DFT results

| Crystal | Symmetry | Theory | Result | measured |
|---|---|---|---|---|
| La$_{3}$Ag$_{2}$Al$_{7}$ | R$\bar{3}$m | r2SCAN | shear modulus 50.7 GPa; Young's modulus 125 GPa; Poisson ratio 0.24; density 5.38 g/cm³; hydrostatic bulk modulus 79.4 GPa; universal anisotropy index 0.10 | - |
| SrV10O15 | Cmce | r2SCAN+U | shear modulus 85 GPa; Young's modulus 219 GPa | - |
| BaSiAs$_{3}$ | P1 | r2SCAN+rVV10 | shear modulus 15.4 GPa; Young's modulus 39.7 GPa; Poisson ratio 0.29; density 4.72 g/cm³; hydrostatic bulk modulus 30.6 GPa; universal anisotropy index 1.5 | - |
| CuInTeS | I2$_{1}$2$_{1}$2$_{1}$ | r2SCAN+rVV10 | shear modulus 23.0 GPa; Young's modulus 61.4 GPa; Poisson ratio 0.34; density 5.58 g/cm³; hydrostatic bulk modulus 62.1 GPa; universal anisotropy index 0.90 | - |
| HfTaGa | Fmmm | r2SCAN | shear modulus 111 GPa; Young's modulus 272 GPa; Poisson ratio 0.22; density 13.2 g/cm³; hydrostatic bulk modulus 164 GPa; universal anisotropy index 0.18 | - |
| Mg$_{2}$Hf$_{3}$TiCo$_{2}$Ni$_{4}$Sb$_{6}$ | P3m1 | r2SCAN | shear modulus 76 GPa; Young's modulus 189 GPa | - |
| CuNb$_{2}$CS$_{2}$ | P3m1 | r2SCAN | shear modulus 77 GPa; Young's modulus 199 GPa | - |
| Ca$_{6}$IrZn | Amm2 | r2SCAN | shear modulus 13.8 GPa; Young's modulus 35.3 GPa; Poisson ratio 0.28; density 3.26 g/cm³; hydrostatic bulk modulus 25.8 GPa; universal anisotropy index 0.74 | - |
| MgPdIn$_{2}$ | Cmcm | r2SCAN | shear modulus 26.0 GPa; Young's modulus 69.4 GPa; Poisson ratio 0.34; density 7.37 g/cm³; hydrostatic bulk modulus 63.2 GPa; universal anisotropy index 3.8 | - |
| inverse spinel Mg2TiO4 | Imma | r2SCAN | shear modulus 79.2 GPa; Young's modulus 204 GPa; Poisson ratio 0.29; density 3.56 g/cm³; hydrostatic bulk modulus 160 GPa; universal anisotropy index 0.84 | Mg2TiO4 (Fd-3m): density = 3.52 g/cm³ (single crystal, synthetic octahedral crystals, specific gravity); Mg2TiO4 (cubic inverse spinel, Fd-3m): bulk modulus = 148 GPa (powder, 300 K, high-pressure XRD) |
| Mn$_{4}$GeAs$_{3}$ | Pmm2 | r2SCAN | shear modulus 46.2 GPa; Young's modulus 112 GPa; Poisson ratio 0.21; density 6.29 g/cm³; hydrostatic bulk modulus 64.1 GPa; universal anisotropy index 0.50 | - |
| Fe$_{3}$Al$_{4}$ | I4/mmm | r2SCAN | shear modulus 93 GPa; Young's modulus 228 GPa | - |